Calculated properties

Crystal & Space group & Theory & Remark & ΔE$_f$ [eV/atom] & measured \\
\hline
chalcopyrite CaGeN$_2$ & - & PET-MAD-S 1.6 (machine-learned potential) & - & -0.8 & - \\
MnFe$_3$Se$_4$ & I-42m & r2SCAN+rVV10 & - & -0.4 & - \\
BiCdSe2Cl & C2/m & r2SCAN+rVV10 & - & -0.8 & - \\
ZnSnS$_3$ & Cmc2$_1$ & r2SCAN+rVV10 & - & -0.6 & - \\
orthorhombic zinc monoantimonide & Pbca & r2SCAN+rVV10 & - & -0.1 & formation enthalpy -14 kJ/mol (orthorhombic Pbca) \\
CdZn$_5$SeTe$_5$ & P3m1 & PET-MAD-S 1.6 (machine-learned potential) & - & -0.6 & - \\
Ni$_2$RuZnGa$_2$ & Cmmm & r²SCAN & - & -0.3 & - \\
NaPS2 & Cc & HSE06 & - & -0.7 & - \\
Cs$_3$BrCl$_2$ & P-3m1 & PBEsol & - & -2.0 & - \\
W3Re3Os2Al8 & P4mm & r²SCAN & - & -0.4 & - \\
LiCuGa2Se4 & Pc & r2SCAN+rVV10 & - & -0.8 & - \\
Cs$_2$S$_2$ (dicesium disulfide) & Pa-3 & r2SCAN+rVV10 & - & -1.1 & - \\
CuHgSeBr & Pmma & r2SCAN+D4 & - & -0.3 & - \\
Zr$_3$CN$_2$ & Immm & PBEsol & doubtful: it includes the strain energy of another functional's geometry & -1.7 & - \\
La2GeBr2 & R-3m & HSE06+D3 & - & -1.7 & - \\
Cu4TiSe4 & P-43m & r²SCAN & - & -0.6 & - \\
Na3YCl6 & Fddd & r2SCAN+rVV10 & - & -2.4 & - \\
Ti$_2$CuAlB$_5$ & Cmcm & r²SCAN & - & -0.8 & - \\
NaGaPb$_2$ & P2/m & r²SCAN & - & 0.0 & - \\
ScPt$_2$ & Fd-3m & r²SCAN & doubtful: it includes the strain energy of another functional's geometry & -1.0 & - \\
UB$_{12}$ (uranium dodecaboride) & P-3m1 & PBE & - & -0.2 & UB12 (Fm-3m): formation enthalpy -103.5 kcal/mol (298 K) \\
SrLaFe$_2$O$_6$ & R-3 & r²SCAN & - & -2.5 & - \\
K2BeSnTe4 & I-42m & r2SCAN+rVV10 & - & -0.7 & - \\
Cd$_3$IBr$_5$ & Cm & HSE06+D3 & - & -0.9 & - \\
NaSH & R3m & r2SCAN+rVV10 & - & -0.8 & NaSH (R-3m): formation enthalpy -238.9 kJ/mol (298.15 K) \\
RbTlS$_2$ & I-4m2 & r2SCAN+rVV10 & - & -0.8 & - \\
Zr$_2$NbCN$_2$ & P-3m1 & r²SCAN & - & -1.4 & - \\
Mn$_6$FeOsIr$_2$ & I4$_1$md & r²SCAN & - & -0.2 & - \\
InSbBr$_6$ & C2 & optB86b-vdW & - & -0.7 & - \\
Ba$_2$P$_2$S$_6$ (barium hexathiodiphosphate(IV)) & P2$_1$/c & r2SCAN+rVV10 & - & -1.4 & - \\
K$_3$TaSnAs$_4$ & P2$_1$ & r²SCAN & - & -0.5 & - \\
PbMg$_2$SnO$_6$ & R-3 & r2SCAN+rVV10 & - & -2.1 & - \\